Simulation summary

BeZn2SeTe2 [P63mc]
functional: r²SCAN+D3(BJ)-ATM
wavenumber of the lowest-lying optical phonon at the Brillouin zone centre (negative if imaginary): 30.18 cm^-1
average electronic part of the relative permittivity: 6.992
polarization-averaged long-wavelength refractive index: 2.644

IrMn<sub>3</sub>Sc<sub>2</sub> [C2/m]
functional: DFT-r2SCAN
mean Sc Bader volume: 11.4 Å^3
mean Mn Bader volume: 16.1 Å^3
mean Ir Bader volume: 26.4 Å^3

NbTiF<sub>6</sub> [I4/mmm]
functional: r²SCAN+U
ΔE<sub>f</sub>: -3.34 eV atom⁻¹

Sc<sub>4</sub>Ge<sub>2</sub>C [I4/mmm]
functional: DFT-r2SCAN
crystal density: 4.21 g/cc
energy relative to competing phases: -10 meV/atom
E<sub>coh</sub>: 5.39 eV atom⁻¹
N(E<sub>F</sub>): 0.08 per eV per atom

ordered Li<sub>0.5</sub>Na<sub>0.5</sub>BiTe<sub>2</sub> [Imma], Imma site ordering, fraction of unlike pairs = 46%
functional: DFT-PBEsol
energy per atom referenced to the P2/m atomic arrangement: 0.106 meV/atom

Na2Ba2UO2S4 [P-1], S vacancy, site 2i at 0.32 0.66 0.82
functional: r²SCAN with HSE06 band edges
remark: further charges may be stable
(2+/1+) charge transition level above the VBM: 0.92 eV
(2+/1+) charge transition level below the CBM: 1.63 eV

ZnPt<sub>3</sub>Ca<sub>2</sub>Si<sub>4</sub> [P-4m2], neutral Si self-interstitial, 40-atom host supercell
functional: DFT-r2SCAN
density of states within about 0.4 eV of the Fermi energy: 0.343 states/eV per atom

HfS<sub>2</sub>(0001) [P-3m1]/TlSbTe<sub>2</sub>(11-20) [R-3m]
functional: r²SCAN+rVV10 with HSE06 band edges
valence band offset of HfS<sub>2</sub> with respect to TlSbTe<sub>2</sub>: -1.42 eV
conduction band offset of HfS<sub>2</sub> with respect to TlSbTe<sub>2</sub>: 0.311 eV

Al<sub>3</sub>PdZr<sub>2</sub> [P6<sub>3</sub>/mmc]
functional: DFT-r2SCAN
ρ × λ (worst axis): 24.2 ×10⁻¹⁶ Ω m²
transport spin polarization: -18 %

SrBaSiS<sub>4</sub> [P2<sub>1</sub>/m], T/K = 300
functional: r²SCAN+rVV10
cubic force at classical thermal amplitudes (% of harmonic): 17
4ph percentage of the scattering rate of heat-carrying modes: 31
tunnelling contribution as a percentage of thermal conductivity: 25

Zr2NiSn [P21/m]
functional: BLYP
calculated E<sub>gap</sub>: 0.00 eV

CaRh2Si2 [I4/mmm], electrons
functional: r²SCAN + spin-orbit coupling
remark: The undoped crystal's own electrons and holes change the coefficient by 10 μV/K or more up to 10²¹ per cm³ at 300 K, up to 10²¹ at 600 K and up to 10²¹ at 900 K, and the second set's often at heavier doping and lower temperature too. Those values, of which some even have their sign reversed, hang on the overlap, and on giving electrons and holes the same relaxation time. HSE06 gives these bands no gap
(PF/τ)_max (300 K): 0.0066 ×10¹⁰ W/(m K² s)
(PF/τ)_max (600 K): 0.0029 ×10¹⁰ W/(m K² s)

Cu2ZnGeTe4 [I-4], holes
functional: HSE06 + spin-orbit coupling
maximum power factor divided by relaxation time at 600 K with a Seebeck coefficient magnitude of at least 100 μV/K: 14 ×10¹⁰ W/(m K² s)
maximum power factor divided by relaxation time at 900 K with a Seebeck coefficient magnitude of at least 100 μV/K: 31 ×10¹⁰ W/(m K² s)

Al<sub>3</sub>Y<sub>2</sub>Si<sub>2</sub> [C2/m]
functional: the RPA on the volume (on r²SCAN's orbitals)
RPA equilibrium volume: 19.16 A^3/atom
experiment: volume 19.11 Å³/atom (293 K, diffraction)

Pd8CuSi2 [C2/m]
functional: DFT-r2SCAN
spectral reflectance R(λ) at 450 nm: 53 %
spectral reflectance R(λ) at 550 nm: 57 %
spectral reflectance R(λ) at 633 nm: 59 %
spectral reflectance R(λ) at 650 nm: 60 %

MgAgBa<sub>2</sub> [Amm2]
functional: DFT-HSE06
incompressibility: 15 GPa